Calculated properties

crystal & symmetry & system & functional & remark & result & measured \\
\hline
monoclinic TeCrO6 & Pm, monoclinic & two-dimensional crystal, thickness of 2 layers & MACE-MPA-0+D3(BJ) (machine-learned potential) & - & cleavage energy 0.2 J/m^2 & - \\
Ti2W4Tc & I4/mmm & - & r²SCAN & - & mass per unit volume 14.16 g/cm3; energy above the convex hull of competing phases 35 meV/atom; energy of cohesion 6.97 eV per atom; total density of states (TDOS) at EF 0.54 per eV per atom & - \\
tetragonal Gd2Zn2O2S3 & I-4m2, tetragonal & - & GGA-PBE & - & E_f -2.0 eV per atom & - \\
cubic PuRhBi & F-43m, cubic & - & r²SCAN & the magnetic order is undecided & maximum on-site magnetic moment 4.64 Bohr magnetons; μ0M 0.00 T; Fermi-level spin polarization magnitude 0.0 %; E(lowest non-FM order) − E(FM) -1 meV per magnetic atom & - \\
trigonal LiCaLaN2 & P3m1, trigonal & - & r²SCAN+rVV10 & - & highest piezoelectric coupling k² for thickness-longitudinal vibration 15.8 %; maximum longitudinal piezoelectric coefficient d33 78.3 pC/N; maximum longitudinal piezoelectric stress coefficient 2.73 C m⁻²; maximum e31,f 4.76 C m⁻²; highest longitudinal piezoelectric g constant 124.3 mV m/N; max. harvester FoM e31,f²/ε 47.8 GPa & - \\
orthorhombic K2Hf2O5 & Fddd, orthorhombic & - & GGA-PBE & - & E_f -2.7 eV per atom & - \\
BeCd4Zn3S8 & Pm & - & HSE06@PBE & - & calculated bandgap energy 2.7 eV & - \\
B2 TmAu & - & - & GGA-PBEsol & - & mass per unit volume 14.24 g/cm3; total density of states (TDOS) at EF 0.47 per eV per atom & - \\
BaAgSb & P63/mmc & - & optB88-vdW & - & volume per atom 33 Å³ per atom & volume = 30.99 Å³/atom (diffraction) \\
triclinic trisodium niobate & P1, triclinic & - & r²SCAN & - & calculated minimum vertical gap between the valence and conduction bands 4.89 eV & - \\
iridium & - & - & RPBE & - & D(E) averaged from about 0.4 eV below to about 0.4 eV above EF 0.970 states/eV per atom & - \\
Cu3Au-type Pt3Zn & - & (111) slab, 8.9 Å slab & optB88-vdW & doubtful: it includes the strain energy of another functional's geometry & γ_surf 1.7 J/m^2 & - \\
BaS3 & P-421m & -2% biaxial strain in the (110) plane & HSE06@PBE & - & calculated bandgap energy 2.3 eV & BaS3 (P-421m): band gap = 2.51 eV (nanostructure, diffuse reflectance) \\
orthorhombic germanium(II) telluride & Pnma, orthorhombic & - & r²SCAN+D4 & - & mass per unit volume 5.79 g/cm3 & GeTe (R3m): density = 6.14 g/cm³ \\
monoclinic AgF4 & P2_1/c, monoclinic & - & GGA-PBE & - & net magnetization 0.0 μ_B/atom & - \\
trigonal NaLuO2 & P-3m1, trigonal & - & GGA-PBEsol & - & E_f -2.7 eV per atom & - \\
trigonal V2Tc3Mn & P-3m1, trigonal & - & r²SCAN & - & mass per unit volume 9.14 g/cm3; energy above the convex hull of competing phases 21 meV/atom; energy of cohesion 5.51 eV per atom; total density of states (TDOS) at EF 0.66 per eV per atom & - \\
trigonal MgCdZn4O6 & P3m1, trigonal & - & r²SCAN & - & calculated bandgap energy 0.7 eV & - \\
tetragonal LaSbS & P4/nmm, tetragonal & - & r²SCAN & - & E_f -1.8 eV per atom & - \\
CuSe & Cmcm & - & r²SCAN+rVV10, from the optical spectrum & - & plasma frequency ωp of the free electrons 3.27 eV & - \\
tetragonal RhNiAg2 & P4/mmm, tetragonal & - & MACE-MPA-0 (machine-learned potential) & - & Hill shear modulus 47.12 GPa; Young's modulus (Voigt–Reuss–Hill average) 125.2 GPa; stiffness matrix element C11 207.8 GPa; stiffness matrix element C12 65.17 GPa; stiffness matrix element C13 100.7 GPa; stiffness matrix element C33 153.2 GPa & - \\
monoclinic Ca2YCuS4 & C2/m, monoclinic & - & HSE & - & calculated bandgap energy 1.8 eV & - \\
CoAsS & P213 & - & PET-OMAD-S (machine-learned potential) & without LO-TO splitting & top zone-centre optical mode 390 1/cm & - \\
rhombohedral Rb2Pb(SeO4)2 & R-3m, rhombohedral & - & r²SCAN & - & E_f -1.3 eV per atom & - \\
cubic trilithium antimonide & - & - & PBE+SOC & - & reciprocal of the direction-averaged inverse hole effective mass 0.239 mₑ & - \\
tetragonal NbFe4As2 & P4_2/mnm, tetragonal & - & r²SCAN & - & mass per unit volume 8.20 g/cm3; energy of cohesion 4.51 eV per atom; total density of states (TDOS) at EF 0.702 per eV per atom & - \\
hexagonal BaZrGe3O9 & P-6c2, hexagonal & - & r²SCAN & - & E_f -2.5 eV per atom & - \\
rhombohedral LiSr2MnH6 & R-3m, rhombohedral & - & the Bethe-Salpeter equation (on r²SCAN's bands) & - & S1 exciton binding energy (BSE) 1.114 eV; energy of the first non-dark singlet exciton relative to the lowest singlet 695 meV; singlet–triplet exchange splitting of the lowest exciton 416.6 meV & - \\
cubic Cs3GaF6 & Fm-3m, cubic & - & r²SCAN & - & mass per unit volume 4.66 g/cm3; energy above the convex hull of competing phases 13 meV/atom; energy of cohesion 4.05 eV per atom & - \\
trigonal ordered W0.5Mo0.5Se1.5Te0.5 & P3m1, trigonal & neutral V_Se defect (site 2 of 3), 24-atom supercell, referenced to the pure elements & PBE+D3(BJ) & - & E_f 3.5 eV & - \\
trigonal In2ScN3 & P-3m1, trigonal & - & GGA-PBE & - & E_f -0.4 eV per atom & - \\
rhombohedral thallium bismuth diselenide & R-3m, rhombohedral & - & r²SCAN, of the electrons alone & - & linear birefringence 0.115; index of refraction 4.078 & - \\